BaPTe3 (P2_1/c) by r2SCAN+rVV10 => magnetic moment 0.00 μB per atom
antifluorite Li2S (Fm-3m) by DFT (PBE) => Poisson's ratio (Hill average) 0.183, longitudinal speed of sound in a polycrystal 7.194 km/s, transverse speed of sound in a polycrystal 4.483 km/s, elastic Debye temperature 589.5 K
400 °C-annealed GaAs with an InAs content of 50% and zinc doping of 10^19.85 cm⁻³ (growth conditions: 900 °C, anion share 0.7, 10^−1 bar hydrogen) by VASP (PBEsol with hybrid band edges) => log10 of the holes per cm³ 19.79, acceptor level 0.0192 eV, log10 of the compensating charge per cm³ 18.7, supersaturation -0.179 eV
Sn4TeS3Se4 (P3m1), sheet, 2 layers by PBE+D3(BJ) => electron effective mass 0.32 electron masses
CdSb2S3I2 (C2/m) by r2SCAN+D4 => density-of-states mass of the electrons 1.20 mₑ, electrons' least distance to the next band, among the states near their edge 0.36 eV, electron mass in the lightest direction 0.17 mₑ, electron mass in the heaviest direction 4.49 mₑ, electrons' distance to the next band at their edge 0.44 eV, density-of-states mass of the holes 2.05 mₑ
rhombohedral Sb (R-3m), at 0.5 GPa by PET-MAD-S 1.6 (machine-learned potential) => volume 31.2 Å³ per atom; vs measured: Sb (R-3m) at ambient pressure: volume = 30.14 Å³/atom (diffraction)
RuSe2 (Pa-3) by DFT (PBE) => volume 18.0 Å³ per atom; vs measured: volume = 17.41 Å³/atom (diffraction)
ordered In0.5Al0.5F2 (F-43m) by DFT (PBE) => density 1.43 g/cm³, energy above competing phases 68 meV/atom, cohesive energy 4.57 eV/atom